Hg2Cd4S3Se3 in #156; GGA-PBEsol; lowest zone-centre optic mode frequency (negative when imaginary) 18.55 cm^-1
cubic Y2O3 in Ia-3, H on O's site, in the growth that favours it most; r2SCAN with HSE06 band edges; formation energy ΔEf with the Fermi level at the center of the bandgap -1.16 eV
SnGeS2 in #26; r2SCAN+rVV10; linear pressure coefficient of Eg -82.3 meV/GPa; calculated volume deformation potential of the band gap aV 2.49 eV; calculated hydrostatic deformation potential of the lowest direct gap (dE/d ln V) 4.45 eV; modulus of hydrostatic compression 30.2 GPa
CsTbCdSe3 in Cmcm; HSE (remark: 4f levels left out); calculated Eg^dir 3.06 eV; vs lab value: band gap 2.6 eV (single crystal, (001) face)
KAgF4 in #140; r²SCAN; mean atomic volume 16 A^3/atom; vs lab value: volume 16.17 Å³/atom (diffraction)
BeO in #186, P diffusing interstitially, wurtzite, charge state +5; r²SCAN (remark: In r2SCAN another form that isn't compact lies up to 0.1 eV below the one that the barrier counts from); migration energy barrier Em parallel to the (0 0 1) plane 3.33 eV; upper limit of the migration energy for three-dimensional diffusion 3.78 eV
Cs2NaUCl6 in Fm-3m; r2SCAN+U; E_hull 0.0 meV atom⁻¹; D_calc 3.72 g cm⁻³
Sc2TaPd9 in #123; r²SCAN; DOS(EF) (with SOC) 0.15 per eV per atom
Sr3GeO5 in #130, Ge interstitial (Ge_i), at the chemical potential limit most favorable to the defect; r2SCAN with HSE06 band edges (remark: further charges may be stable); charge-state -2 formation energy (EF at the VB maximum) 12.50 eV
NiP2O7 in #5; r2SCAN+U; conduction-band effective mass 30.00 m0
C11H11Br2N2Sb in P21/m; r2SCAN+rVV10; E_hull 211 meV atom⁻¹; atomization energy per atom 4.75 eV per atom; D_calc 2.34 g cm⁻³; energy of formation including the spin-orbit interaction -0.090 eV per atom
Ca3MgO4 in Cmmm, La on Ca's site, site 2a at 0 0 0, in the growth that favours it most; r2SCAN with HSE06 band edges (remark: further charges may be stable); charge-state +1 formation energy (EF at the VB maximum) -3.38 eV
(01-18) UHfTa2C4 surface in #160; r²SCAN; adsorption energy E_ads of H at the r2SCAN level -0.53 eV
Ni2Zn3Si in #227; r²SCAN; density of states at the Fermi energy 0.28 per eV per atom
SrIrAgGe in #129; r²SCAN; ⟨V_Bader⟩(Sr) 19.7 Å³; ⟨V_Bader⟩(Ir) 20.9 Å³; ⟨V_Bader⟩(Ag) 29.0 Å³; ⟨V_Bader⟩(Ge) 22.1 Å³
Li2InICl2 in I-42m; r²SCAN; calculated smallest valence-to-conduction band gap at the same k-point 3.163 eV